Computed values

CsRbLi4As2 (Pmm2) by DFT-r2SCAN (remark: doubtful: it includes the strain energy of another functional's geometry) → ΔH$_f$ -0.7 eV/atom
hexagonal LiO by DFT-HSE06 → calculated band gap 4.4 eV; vs measured: optical gap 3.0 eV (powder, 295 K, UV/Vis diffuse reflectance)
vertical WSi$_2$N$_4$/bismuth selenide heterostructure of monolayers by r2SCAN+rVV10 (remark: unreliable, as it has next to no gap) → interlayer binding energy 16.09 meV/Å², interfacial dipole shift -0.128 eV
Mg2ZnTeO6 (R3), holes by r2SCAN with spin–orbit coupling → thermopower at 300 K for a doping level of 1e+18 cm⁻³ 728 uV/K, thermopower at 300 K for a doping level of 1e+19 cm⁻³ 530 uV/K, thermopower at 300 K for a doping level of 1e+20 cm⁻³ 337 uV/K, thermopower at 300 K for a doping level of 1e+21 cm⁻³ 172 uV/K
Mg$_2$ZnO$_3$ (I4/mmm), under uniaxial strain of -2.4% in the [110] direction by mBJ → calculated minimum direct band gap 5.638 eV
TiO2, C migration by the interstitial mechanism, rutile, charge +4 by DFT-r2SCAN (remark: this method missed its lab check) → barrier height for migration in the [0 0 1] direction 0.85 eV
Sc$_2$MgCo$_2$ (Immm) by DFT-r2SCAN → density 4.54 g/cc
C$_{28}$H$_{26}$Si$_2$ (P$\bar{1}$) by r2SCAN+rVV10 → bulk/shear modulus ratio 2.48, speed of sound (longitudinal) 3.49 km s⁻¹, shear wave velocity 1.79 km s⁻¹, average sound velocity 2.00 km s⁻¹, characteristic Debye temperature Θ 274 K, κ$_{ph}$,min 0.83 W/mK
Pd2Ag (I4/mmm) by DFT-r2SCAN → ΔH$_f$ 0.0 eV/atom
BaCu6Te6S (P2) by DFT-r2SCAN → barium 5d density of states at the Fermi energy per eV per barium atom 0.003, copper 3d density of states at the Fermi energy per eV per copper atom 0.021, tellurium 5s density of states at the Fermi energy per eV per tellurium atom 0.002, tellurium 5p density of states at the Fermi energy per eV per tellurium atom 0.039, sulfur 3p density of states at the Fermi energy per eV per sulfur atom 0.055
GaBAs$_2$ (P$\bar{4}$m2), at 3 gigapascals by PBE0-1/3 → calculated minimum direct band gap 2.557 eV
HfSnPt$_2$Se$_8$ (P2/m), +2.4% axial strain along [100] at fixed cross-section by MACE-MPA-0+D3(BJ) (machine-learned potential) → lowest zone-center optical phonon frequency (negative if imaginary) -48.72 cm-1
rhombohedral NdH₂Br (R-3m) by r2SCAN+rVV10 → mean atomic volume 17 Å³ per atom
ordered Zr$_{0.25}$Ti$_{0.75}$B (Pmm2) by optB86b-vdW → density of states N(E) averaged over approximately E$_F$ ± 0.2 eV 0.699 states/eV per atom
W2Ta5Mo (P4/mmm) by DFT-r2SCAN → calculated band gap 0.0 eV
ZrSeS (P3m1) by OFR2 → ΔH$_f$ -1.6 eV/atom
SrNiAl2 (R-3m), Pb substituting for Al, 1 in 16 by BEEF-vdW → density of states N(E) averaged over approximately E$_F$ ± 0.4 eV 0.637 states/eV per atom
CaYFe$_2$O$_5$ (P4/mmm) by HSE12s → calculated band gap 0.0 eV
CsMgBiBr$_6$ (P312) by DFT-PBEsol → lowest zone-center optical phonon frequency (negative if imaginary) 25.83 cm-1
cubic copper(I) iodide (110) on cubic barium stannate (110) by r2SCAN+rVV10 with HSE06 band edges → barrier height for holes going from the film to the substrate 2.37 eV, barrier height for electrons going from the substrate to the film 2.34 eV
Pd$_8$AlSi$_2$ (C2/m) by DFT-r2SCAN → small-sphere absorption in water over the 400–700 nm range 19 μm²/μm³, small-sphere absorption in water over the 700–1350 nm range 6.5 μm²/μm³
NdGdCu2O2S2 (P4mm) by DFT-r2SCAN → hole effective mass in the ab plane 0.93 m_0, m$_h$* (∥ c) 4.6 m_0
HfTaTe$_4$ (C2/m) by r2SCAN+rVV10 → hafnium 5d density of states at the Fermi energy per eV per hafnium atom 0.56, tantalum 5d density of states at the Fermi energy per eV per tantalum atom 1.20, tellurium 5s density of states at the Fermi energy per eV per tellurium atom 0.009, tellurium 5p density of states at the Fermi energy per eV per tellurium atom 0.20
CsCrV2O7 (P2/c), at 300 K by r2SCAN+U → κ$_{ph}$ 3.7 W/mK, lattice thermal conductivity without isotope scattering 3.7 W/mK, lattice thermal conductivity at a crystallite size of 100 nm 2.8 W/mK, phonon thermal diffusivity 1.6 mm²/s, constant-volume volumetric heat capacity ρc_v 2.29 MJ/(m³ K), heat-capacity-weighted anharmonic linewidth-to-frequency ratio in percent 1.6
Ba$_2$YTaO$_6$ (I4/m), N at the O position, 4e site at (0, 0, 0.26), most favorable growth conditions for the defect by r2SCAN with HSE06 band edges → energy of defect formation with the Fermi level at the gap centre 1.39 eV
K$_2$CaCuCl$_5$ (Cmc2$_1$) by DFT-HSE06 → calculated minimum direct band gap 4.14 eV, bandgap calculated with spin–orbit coupling (SOC) 4.06 eV
Ti$_2$Ga$_2$Al (P4/m) by DFT-r2SCAN → stiffness coefficient c$_{11}$ 214 GPa, stiffness coefficient c$_{12}$ 63.8 GPa, stiffness coefficient c$_{13}$ 80.0 GPa, stiffness coefficient c$_{33}$ 203 GPa, stiffness coefficient c$_{44}$ 110 GPa, stiffness coefficient c$_{66}$ 71.8 GPa
CaLaNiSi (R3m) by r2SCAN+rVV10 → La 5d electron count per atom (filled states) 2.2, occupied La 5d band center relative to the Fermi level -1.75 eV, La 4f electron count per atom (filled states) 0.2, occupied La 4f band center relative to the Fermi level -1.48 eV, Ni 3d electron count per atom (filled states) 8.9, occupied Ni 3d band center relative to the Fermi level -2.03 eV
ScSn$_2$ (Cmmm) by DFT-r2SCAN → small-sphere absorption in water over the 400–700 nm range 12 μm²/μm³, small-sphere absorption in water over the 700–1350 nm range 4.5 μm²/μm³
KPu(PO4)2 (C2/m) by DFT-r2SCAN → magnitude of m$_s$(Pu) with SOC 2.62 Bohr magnetons, net spin moment μ$_S$ from a spin-orbit calculation 2.85 μB per formula unit
RhNb$_3$S$_6$ (P$\bar{1}$) by DFT-r2SCAN → real part of the dielectric function at 633 nm 3.2, imaginary permittivity ε″ at 633 nm 13
SrGeP2O8 (C2/m) by HSE06+BSE → binding energy E$_b$ of the lowest-energy direct exciton 1.413 eV, optical gap (lowest bright exciton) 5.789 eV, n(589 nm) with excitonic effects 1.716